Computed values

Within r2SCAN, SiC (space group Imm2) (remark: without LO-TO splitting) is found to have a top zone-centre optical mode of 909 cm^-1. When SiC (3-layer polytype, F-43m) is measured, the highest zone-centre phonon is 795 cm⁻¹ (Raman).